{"compound": "tetragonal BaAl4Sb2O12", "space_group": "I4/m", "method": "DFT-r2SCAN", "C_V,m at 50 K [J/(mol K)]": 32, "C_V,m at 100 K [J/(mol K)]": 93, "C_V,m at 200 K [J/(mol K)]": 234, "C_V,m at 298 K [J/(mol K)]": 325, "C_V,m at 600 K [J/(mol K)]": 426, "C_V,m at 1000 K [J/(mol K)]": 456}
{"compound": "hexagonal UPtGa", "space_group": "P-62m", "method": "DFT-r2SCAN", "C_V,m at 50 K [J/(mol K)]": 35.7, "C_V,m at 100 K [J/(mol K)]": 59.7, "C_V,m at 200 K [J/(mol K)]": 70.5, "C_V,m at 298 K [J/(mol K)]": 72.9, "C_V,m at 600 K [J/(mol K)]": 74.4, "C_V,m at 1000 K [J/(mol K)]": 74.7}
{"compound": "spinel MnCr2S4", "space_group": "Fd-3m", "method": "DFT-r2SCAN", "C_V,m at 50 K [J/(mol K)]": 22.4, "C_V,m at 100 K [J/(mol K)]": 73.5, "C_V,m at 200 K [J/(mol K)]": 133.7, "C_V,m at 298 K [J/(mol K)]": 154.0, "C_V,m at 600 K [J/(mol K)]": 169.4, "C_V,m at 1000 K [J/(mol K)]": 172.9}
{"compound": "ZrGeTe4", "space_group": "Cmc21", "method": "r2SCAN+rVV10", "C_V,m at 50 K [J/(mol K)]": 66.0, "C_V,m at 100 K [J/(mol K)]": 112.8, "C_V,m at 200 K [J/(mol K)]": 138.6, "C_V,m at 298 K [J/(mol K)]": 144.6, "C_V,m at 600 K [J/(mol K)]": 148.2, "C_V,m at 1000 K [J/(mol K)]": 149.4}
{"compound": "HfZrO4", "space_group": "P-4m2", "method": "DFT-r2SCAN", "C_V,m at 50 K [J/(mol K)]": 18.6, "C_V,m at 100 K [J/(mol K)]": 47.4, "C_V,m at 200 K [J/(mol K)]": 89.4, "C_V,m at 298 K [J/(mol K)]": 113.4, "C_V,m at 600 K [J/(mol K)]": 138.0, "C_V,m at 1000 K [J/(mol K)]": 145.2}
{"compound": "rhombohedral Sc3CrO6", "space_group": "R-3", "method": "r2SCAN+U", "C_V,m at 50 K [J/(mol K)]": 10, "C_V,m at 100 K [J/(mol K)]": 52, "C_V,m at 200 K [J/(mol K)]": 138, "C_V,m at 298 K [J/(mol K)]": 185, "C_V,m at 600 K [J/(mol K)]": 230, "C_V,m at 1000 K [J/(mol K)]": 242}
{"compound": "CrPSe2S2", "space_group": "C2/m", "method": "r2SCAN+rVV10", "C_V,m at 50 K [J/(mol K)]": 31.8, "C_V,m at 100 K [J/(mol K)]": 74.4, "C_V,m at 200 K [J/(mol K)]": 115.2, "C_V,m at 298 K [J/(mol K)]": 130.8, "C_V,m at 600 K [J/(mol K)]": 144.6, "C_V,m at 1000 K [J/(mol K)]": 147.6}
{"compound": "monoclinic AgBS2", "space_group": "P2_1", "method": "DFT-r2SCAN", "C_V,m at 50 K [J/(mol K)]": 28.8, "C_V,m at 100 K [J/(mol K)]": 47.6, "C_V,m at 200 K [J/(mol K)]": 68.8, "C_V,m at 298 K [J/(mol K)]": 80.0, "C_V,m at 600 K [J/(mol K)]": 92.8, "C_V,m at 1000 K [J/(mol K)]": 97.2}
{"compound": "triclinic CuRuF6", "space_group": "P-1", "method": "DFT-r2SCAN", "C_V,m at 50 K [J/(mol K)]": 31.2, "C_V,m at 100 K [J/(mol K)]": 79.2, "C_V,m at 200 K [J/(mol K)]": 137.6, "C_V,m at 298 K [J/(mol K)]": 164.0, "C_V,m at 600 K [J/(mol K)]": 188.8, "C_V,m at 1000 K [J/(mol K)]": 196.0}
{"compound": "Dy3CoGaSe7", "space_group": "P63", "method": "DFT-r2SCAN", "C_V,m at 50 K [J/(mol K)]": 120, "C_V,m at 100 K [J/(mol K)]": 220, "C_V,m at 200 K [J/(mol K)]": 275, "C_V,m at 298 K [J/(mol K)]": 288, "C_V,m at 600 K [J/(mol K)]": 296, "C_V,m at 1000 K [J/(mol K)]": 299}
{"compound": "monoclinic MnAsS4", "space_group": "C2/m", "method": "r2SCAN+rVV10", "C_V,m at 50 K [J/(mol K)]": 20.4, "C_V,m at 100 K [J/(mol K)]": 66.0, "C_V,m at 200 K [J/(mol K)]": 117.0, "C_V,m at 298 K [J/(mol K)]": 133.2, "C_V,m at 600 K [J/(mol K)]": 145.2, "C_V,m at 1000 K [J/(mol K)]": 148.2}
{"compound": "hexagonal La3ZrSb5", "space_group": "P6_3/mcm", "method": "r2SCAN+rVV10", "C_V,m at 50 K [J/(mol K)]": 107.1, "C_V,m at 100 K [J/(mol K)]": 180.0, "C_V,m at 200 K [J/(mol K)]": 211.5, "C_V,m at 298 K [J/(mol K)]": 218.7, "C_V,m at 600 K [J/(mol K)]": 223.2, "C_V,m at 1000 K [J/(mol K)]": 224.1}
{"compound": "hexagonal ThPdIn", "space_group": "P-62m", "method": "DFT-r2SCAN", "C_V,m at 50 K [J/(mol K)]": 39.0, "C_V,m at 100 K [J/(mol K)]": 61.8, "C_V,m at 200 K [J/(mol K)]": 71.1, "C_V,m at 298 K [J/(mol K)]": 73.2, "C_V,m at 600 K [J/(mol K)]": 74.4, "C_V,m at 1000 K [J/(mol K)]": 74.7}
{"compound": "orthorhombic Zn3WN4", "space_group": "Pmn2_1", "method": "DFT-r2SCAN", "C_V,m at 50 K [J/(mol K)]": 28.0, "C_V,m at 100 K [J/(mol K)]": 70.4, "C_V,m at 200 K [J/(mol K)]": 120.8, "C_V,m at 298 K [J/(mol K)]": 149.6, "C_V,m at 600 K [J/(mol K)]": 183.2, "C_V,m at 1000 K [J/(mol K)]": 192.8}
{"compound": "trigonal Sr3TeSe2", "space_group": "P-3m1", "method": "r2SCAN+rVV10", "C_V,m at 50 K [J/(mol K)]": 69.6, "C_V,m at 100 K [J/(mol K)]": 120.0, "C_V,m at 200 K [J/(mol K)]": 141.0, "C_V,m at 298 K [J/(mol K)]": 145.8, "C_V,m at 600 K [J/(mol K)]": 148.8, "C_V,m at 1000 K [J/(mol K)]": 149.4}
{"compound": "tetragonal SmZn12", "space_group": "I4/mmm", "method": "DFT-r2SCAN", "C_V,m at 50 K [J/(mol K)]": 126, "C_V,m at 100 K [J/(mol K)]": 238, "C_V,m at 200 K [J/(mol K)]": 298, "C_V,m at 298 K [J/(mol K)]": 312, "C_V,m at 600 K [J/(mol K)]": 321, "C_V,m at 1000 K [J/(mol K)]": 324}
{"compound": "triclinic Rb2USi4O12", "space_group": "P-1", "method": "DFT-r2SCAN", "C_V,m at 50 K [J/(mol K)]": 86, "C_V,m at 100 K [J/(mol K)]": 160, "C_V,m at 200 K [J/(mol K)]": 260, "C_V,m at 298 K [J/(mol K)]": 323, "C_V,m at 600 K [J/(mol K)]": 414, "C_V,m at 1000 K [J/(mol K)]": 450}
{"compound": "monoclinic Pb2CdTeO6", "space_group": "C2/c", "method": "DFT-r2SCAN", "C_V,m at 50 K [J/(mol K)]": 61, "C_V,m at 100 K [J/(mol K)]": 113, "C_V,m at 200 K [J/(mol K)]": 175, "C_V,m at 298 K [J/(mol K)]": 206, "C_V,m at 600 K [J/(mol K)]": 236, "C_V,m at 1000 K [J/(mol K)]": 244}
{"compound": "cubic Rb3SbS3", "space_group": "P2_13", "method": "r2SCAN+rVV10", "C_V,m at 50 K [J/(mol K)]": 86.1, "C_V,m at 100 K [J/(mol K)]": 129.5, "C_V,m at 200 K [J/(mol K)]": 158.2, "C_V,m at 298 K [J/(mol K)]": 166.6, "C_V,m at 600 K [J/(mol K)]": 172.2, "C_V,m at 1000 K [J/(mol K)]": 173.6}
{"compound": "GdCuS2", "space_group": "P21/c", "method": "DFT-r2SCAN", "C_V,m at 50 K [J/(mol K)]": 29.6, "C_V,m at 100 K [J/(mol K)]": 60.4, "C_V,m at 200 K [J/(mol K)]": 85.6, "C_V,m at 298 K [J/(mol K)]": 92.8, "C_V,m at 600 K [J/(mol K)]": 98.0, "C_V,m at 1000 K [J/(mol K)]": 99.2}
{"compound": "1T-ZrTe2", "method": "r2SCAN+rVV10", "C_V,m at 50 K [J/(mol K)]": 35.4, "C_V,m at 100 K [J/(mol K)]": 59.4, "C_V,m at 200 K [J/(mol K)]": 70.2, "C_V,m at 298 K [J/(mol K)]": 72.6, "C_V,m at 600 K [J/(mol K)]": 74.4, "C_V,m at 1000 K [J/(mol K)]": 74.7, "lab value": "heat capacity = 74.1 J/(mol K) (298.15 K, low-temperature calorimetry)"}
{"compound": "monoclinic Ba2Hf3O8", "space_group": "C2/m", "method": "DFT-r2SCAN", "C_V,m at 50 K [J/(mol K)]": 60, "C_V,m at 100 K [J/(mol K)]": 125, "C_V,m at 200 K [J/(mol K)]": 214, "C_V,m at 298 K [J/(mol K)]": 261, "C_V,m at 600 K [J/(mol K)]": 306, "C_V,m at 1000 K [J/(mol K)]": 317}
{"compound": "orthorhombic YPd", "space_group": "Cmcm", "method": "DFT-r2SCAN", "C_V,m at 50 K [J/(mol K)]": 23.2, "C_V,m at 100 K [J/(mol K)]": 39.8, "C_V,m at 200 K [J/(mol K)]": 47.0, "C_V,m at 298 K [J/(mol K)]": 48.6, "C_V,m at 600 K [J/(mol K)]": 49.6, "C_V,m at 1000 K [J/(mol K)]": 49.8}
{"compound": "orthorhombic Mg(OH)F", "space_group": "Pnma", "method": "DFT-r2SCAN", "C_V,m at 50 K [J/(mol K)]": 4.4, "C_V,m at 100 K [J/(mol K)]": 20.8, "C_V,m at 200 K [J/(mol K)]": 50.4, "C_V,m at 298 K [J/(mol K)]": 66.4, "C_V,m at 600 K [J/(mol K)]": 83.6, "C_V,m at 1000 K [J/(mol K)]": 89.6}